Simulation summary

Compound	Space group	System	experimental value	Method	Remark	Result
In$_{2}$Al$_{2}$AsP$_{3}$	P-4m2, tetragonal	-	-	r2SCAN	-	calculated smallest direct gap 1.811 eV
Rb$_{2}$Ge$_{2}$Se$_{5}$	P2$_{1}$/c, monoclinic	-	-	HSE06	-	calculated smallest direct gap 2.925 eV
15R-zinc sulphide	R3m, rhombohedral	ε_[1-100] = -1.5%, uniaxial	unstrained ZnS (sphalerite, F-43m): band gap 3.6 eV (at Γ)	HSE06	-	calculated smallest direct gap 3.397 eV
cubic cesium cadmium chloride	-	-	CsCdCl3 (P63/mmc): optical gap 4.75 eV (optical absorption)	LDA	doubtful: the result may owe much to the strain of another method's geometry	calculated smallest direct gap 1.940 eV
bismuth selenoiodide	P2$_{1}$/m, monoclinic	(100)-plane biaxial strain: +1%	BiSeI (Pnma): smallest direct gap 1.39 eV (film, room-temperature photoluminescence peak)	rev-vdW-DF2	-	calculated smallest direct gap 1.344 eV
AgRbK$_{2}$OI$_{2}$	I4mm, tetragonal	-	-	r2SCAN	-	calculated smallest direct gap 2.354 eV
Mg$_{5}$ZnO$_{6}$	P-6m2, hexagonal	(11-20)-plane biaxial strain: +2%, cell clamped out of plane	-	DD-r²SCANH	-	calculated smallest direct gap 5.882 eV
ZrTiSe2S2	P2/m	-0.75% biaxial strain in the (100) plane	-	HSE06+D3	-	calculated smallest direct gap 0.776 eV; ΔE vs. the undeformed cell 1.504 meV atom⁻¹; average in-plane stress (tensile positive) -1.224 GPa
C$_{4}$N$_{4}$O$_{4}$Ge	P2$_{1}$/c, monoclinic	-	-	rVV10	-	calculated smallest direct gap 4.602 eV
AgBF4	Cmcm	on the lattice of NaBF4	-	LDA	-	calculated smallest direct gap 3.113 eV
BaCaAu2As2	P-3m1	(11-20) surface, 6.7 Å film	-	HSEsol+SOC	-	calculated smallest direct gap 0.191 eV
BaGaTaO$_{5}$	C2/c, monoclinic	-	-	HSE12	-	calculated smallest direct gap 5.627 eV; m$_{h}$* (harmonic average over directions) 2.750 mₑ
platinum(II) sulfide	P4$_{2}$/m, tetragonal	(100)-plane biaxial strain: -1%	unstrained PtS (P42/mmc): band gap 0.64 eV (thermal gap)	HSE06	-	calculated smallest direct gap 1.331 eV; ΔE vs. the undeformed cell 2.701 meV atom⁻¹; average in-plane stress (tensile positive) -2.495 GPa
zinc silicon nitride	P3m1, trigonal	-	-	HSE06	-	calculated smallest direct gap 2.070 eV
Sb$_{2}$S$_{2}$Se	R-3m, rhombohedral	(0001)-plane biaxial strain: -2.25%	Sb2S2Se (alloy, Pnma): band gap 1.42 eV (film, optical transmission)	r²SCAN+rVV10	-	calculated smallest direct gap 0.682 eV
Fr2CdH4	I4/mmm	+5.4% shear strain between [001] and [110]	-	HISS	-	calculated smallest direct gap 2.929 eV; ΔE vs. the undeformed cell 1.261 meV atom⁻¹; shearing stress 0.362 GPa
CdSnHg$_{4}$Zn$_{2}$Te$_{8}$	Cm, monoclinic	-	-	HSE06	-	calculated smallest direct gap 0.677 eV
Ga$_{3}$AlBAs$_{5}$(010) surface	Cm, monoclinic	3.9 Å thin film	-	mBEEF	-	calculated smallest direct gap 2.091 eV
1T-HfS2	P-3m1	at 4 GPa	-	LDA	doubtful: the gap is so narrow that the bands may be crossed or inverted	calculated smallest direct gap 1.229 eV
MgCd3SeTe3	P3m1	-2.4% biaxial strain in the (0001) plane	-	HSEsol	-	calculated smallest direct gap 1.232 eV; median energy of optical transitions 5.346 eV
Li$_{2}$PbTe$_{3}$	Imm2, orthorhombic	-	-	HSE06	-	calculated smallest direct gap 0.824 eV; m$_{h}$* (harmonic average over directions) 0.442 mₑ
Rb2AuAgSe2	C2/m	-	-	HSE06	-	calculated smallest direct gap 2.485 eV
Au$_{3}$CuCl$_{4}$	I-42m, tetragonal	-	-	HSE06	-	calculated smallest direct gap 0.931 eV; m$_{h}$* (harmonic average over directions) 0.693 mₑ
AgCN	R3m	-1% biaxial strain in the (11-20) plane	-	TPSSh	-	calculated smallest direct gap 4.594 eV